Simulation summary

compound  space group  method  bulk modulus [GPa]  measured
CaAs$_2$P  P$\bar{1}$, triclinic  r2SCAN+rVV10  49  -
α-BiB$_3$O$_6$  C2, monoclinic  r2SCAN+rVV10  55  bulk modulus = 38 GPa (high-pressure powder XRD)
Ca$_2$NI  P6$_3$/mmc, hexagonal  r2SCAN+rVV10  58  -
Ag3F4  I-42d  r2SCAN meta-GGA  59  -
GaMo$_2$VB$_4$  Pmmm, orthorhombic  r2SCAN meta-GGA  260  -
Sc3Bi2Te  C2/m  r2SCAN+rVV10  67  -
Ta$_3$HfC$_4$  Cmmm, orthorhombic  r2SCAN meta-GGA  317  -
MgSc$_2$O  R$\bar{3}$m, rhombohedral  r2SCAN meta-GGA  81  -
AuPtMg$_2$Sr  I4mm, tetragonal  r2SCAN meta-GGA  65  -
Co$_5$Mn$_{24}$  C2, monoclinic  r2SCAN meta-GGA  83  -
NaPd3H2  Cmmm  r2SCAN meta-GGA  113  -
Al$_3$CoSc$_2$  P6$_3$/mmc, hexagonal  r2SCAN meta-GGA  109  -
TiP-type ZrAs  -  r2SCAN meta-GGA  126  -
ordered Cd$_{0.6}$Zn$_{0.4}$Te$_{0.2}$Se$_{0.8}$  Imm2, orthorhombic  r2SCAN+rVV10  55  -
Sc$_4$Sb$_3$S  Cmmm, orthorhombic  r2SCAN meta-GGA  75  -
SnHg$_2$Se$_4$  I$\bar{4}$, tetragonal  r2SCAN+rVV10  35  -
AlPdNiSc  F$\bar{4}$3m, cubic  r2SCAN meta-GGA  143  -
K2CuP2O7  P-421m  r2SCAN meta-GGA  53  -
ScNaRb$_2$F$_6$  Fm$\bar{3}$m, cubic  r2SCAN meta-GGA  45  -
NbTi$_2$Si$_2$  P4/mbm, tetragonal  r2SCAN meta-GGA  167  -
Ge$_{13}$Si  R3, rhombohedral  GFN1-xTB (tight binding)  68  -
Rh$_3$MnCa$_2$Ge$_4$  P$\bar{4}$m2, tetragonal  r2SCAN meta-GGA  109  -
C$_8$H$_8$Br$_4$  P2$_1$/c, monoclinic  r2SCAN+rVV10  13  -
Al$_4$Ir$_3$Os  P4/mmm, tetragonal  r2SCAN meta-GGA  254  -